Experiment gives Cu (Fm-3m, 4 atoms per cell) a unit cell volume of 47 Å³.
Experiment gives NdInAu2 (Fm-3m, Z = 4, diffraction) a unit cell volume of 347 Å³.
Experiments find that HoVO4 (I41/a, 24 atoms per cell, powder, X-ray diffraction) has a unit cell volume of 283 Å³.
Experiment gives TiO (NaCl type, Fm-3m, Z = 4, 298 K, varies with oxygen content) a unit cell volume of 73 Å³.
Experiment gives Ir2P (C1, Fm-3m, Z = 4, powder, X-ray diffraction) a unit cell volume of 170 Å³.
Experiment gives Ni2Ge (B8_1, P63/mmc, 6 atoms per cell) a unit cell volume of 68 Å³.
Experiment gives HfFe2Si2 (orthorhombic HfFe2Si2 type, Pbcm, Z = 4, powder X-ray diffraction) a unit cell volume of 266 Å³.
Experiments find that SeO2 (P42/mbc, 24 atoms per cell, diffraction) has a unit cell volume of 352 Å³.
Experiments find that Li6PO5Cl (F-43m, Z = 4, X-ray diffraction) has a unit cell volume of 556 Å³.
Experiment gives KAg5S3 (P-62c, Z = 6) a unit cell volume of 1190 Å³.
Experiments find that LiB(CN)4 (cubic, P-43m, Z = 1) has a unit cell volume of 164 Å³.
Experiment gives Sr10(PO4)6F2 (hexagonal, P63/m, Z = 1) a unit cell volume of 596 Å³.
Experiments find that CuInTe2 (I-42d, 16 atoms per cell, polycrystal, 300 K, X-ray diffraction) has a unit cell volume of 473 Å³.
Experiment gives La2Pb4O7 (P-1, 26 atoms per cell, 293 K, diffraction) a unit cell volume of 509 Å³.
Experiments find that PbS (NaCl type, Fm-3m, Z = 4) has a unit cell volume of 209 Å³.
Experiments find that V2ZnO4 (Fd-3m, 56 atoms per cell, diffraction) has a unit cell volume of 591 Å³.
Experiment gives Ni2P (P-62m, 9 atoms per cell, Guinier X-ray powder diffraction) a unit cell volume of 101 Å³.
Experiment gives UMn2Ge2 (I4/mmm, Z = 2, diffraction) a unit cell volume of 171 Å³.
Experiment gives CoSb2O4 (PbPb2O4 type, P42/mbc, Z = 4) a unit cell volume of 429 Å³.
Experiment gives CsCl (Pm-3m, Z = 1, diffraction) a unit cell volume of 70 Å³.
Experiment gives YbZn2Sb2 (P-3m1, 5 atoms per cell, X-ray diffraction) a unit cell volume of 127 Å³.
Experiment gives Pb7Br2F12 (P-6, 21 atoms per cell, 293 K, diffraction) a unit cell volume of 374 Å³.
Experiments find that TbH3O3 (P63/m, 14 atoms per cell, diffraction) has a unit cell volume of 124 Å³.
Experiments find that C8H5BrN2S (P-1, Z = 2, 291 K, diffraction) has a unit cell volume of 422 Å³.
Experiments find that YFe2 (Fd-3m, 24 atoms per cell) has a unit cell volume of 401 Å³.
Experiments find that AgSbF6 (Ia-3, Z = 8, diffraction) has a unit cell volume of 941 Å³.
Experiment gives Y3Sn3Au7 (P63/m, 26 atoms per cell, 293 K, diffraction) a unit cell volume of 540 Å³.
Experiments find that Co9S8 (cubic, Fm-3m, Z = 4, Co-rich limit) has a unit cell volume of 979 Å³.
Experiment gives MnCo2O4 (alloy, Fd-3m, 56 atoms per cell, powder XRD) a unit cell volume of 573 Å³.
Experiment gives Ag (fcc, Fm-3m, 4 atoms per cell, powder XRD) a unit cell volume of 68 Å³.
Experiments find that LuPd3 (Pm-3m, Z = 1, diffraction) has a unit cell volume of 66 Å³.
Experiment gives Ni2As2O7 (P1, Z = 3, 295 K, diffraction) a unit cell volume of 378 Å³.